compound & space group & case & functional & remark & result & experiment \\
\hline
tetragonal GaAl$_2$Sb$_2$As & I4mm & - & rMS-RPBEl & - & density of states within about 0.2 eV of the Fermi level 0.488 states/eV per atom & - \\
ZnPbSe$_2$ & - & nanosheet, 2L, θ = 180°, Se-over-hollow registry & GGA-PBEsol & - & density of states within about 0.2 eV of the Fermi level 0.397 states/eV per atom & - \\
tetragonal GaY$_3$ & P4/mmm & - & LDA (VWN) & - & density of states within about 0.2 eV of the Fermi level 1.175 states/eV per atom; mean Fermi velocity 2.443 10⁵ m/s & - \\
orthorhombic CuNiCoTa & Pmmm & cell parameters taken from TaRuNiCu & r²SCAN & - & density of states within about 0.2 eV of the Fermi level 1.249 states/eV per atom; mean Fermi velocity 1.907 10⁵ m/s; largest spin moment on one atom 0.000 μB & - \\
hexagonal ZrWGe$_2$ & P$\bar{6}$m2 & cell parameters taken from WTiGe$_2$ & LDA & doubtful & density of states within about 0.2 eV of the Fermi level 0.533 states/eV per atom & - \\
cubic PdZr$_6$Sb & Pm$\bar{3}$ & - & LDA & - & density of states within about 0.2 eV of the Fermi level 0.848 states/eV per atom & - \\
trigonal Al$_2$ZnNi$_2$(0001) surface & P$\bar{3}$m1 & 14.6 Å slab & HSE & - & density of states within about 0.2 eV of the Fermi level 0.372 states/eV per atom & - \\
tetragonal Ni$_2$CoGe & P4/mmm & cell parameters taken from CoNi$_2$Sn & r²SCAN & - & density of states within about 0.2 eV of the Fermi level 0.715 states/eV per atom; mean Fermi velocity 3.372 10⁵ m/s; spin polarisation near the Fermi level -25.05 %; largest spin moment on one atom 1.895 μB & - \\
monoclinic AuV$_2$ & C2/m & +1% equibiaxial strain in (100), other strain components zero & HSE & - & density of states within about 0.2 eV of the Fermi level 0.622 states/eV per atom; energy relative to the unstrained cell 3.631 meV/atom; mean in-plane stress, positive in tension 3.915 GPa & - \\
tetragonal SnHf$_2$ & I4/mcm & - & r²SCAN & - & density of states within about 0.2 eV of the Fermi level 0.327 states/eV per atom & - \\
D022 Al$_3$Nb & - & applied [100]–[001] shear of +2.25% & HSE & - & density of states within about 0.2 eV of the Fermi level 0.117 states/eV per atom; energy relative to the unstrained cell 2.859 meV/atom; shear stress 2.591 GPa & - \\
cubic Ga$_4$Mn & Im$\bar{3}$m & +2% isotropic strain within the (110) plane & LDA (VWN) & not the ground state & density of states within about 0.2 eV of the Fermi level 0.515 states/eV per atom; spin polarisation near the Fermi level 38.68 %; largest spin moment on one atom 0.509 μB & unstrained Ga4Mn (cubic PtHg4 type, Im-3m): ordered moment = 0.8 μB (for Mn, 1.5 K, neutron powder diffraction) \\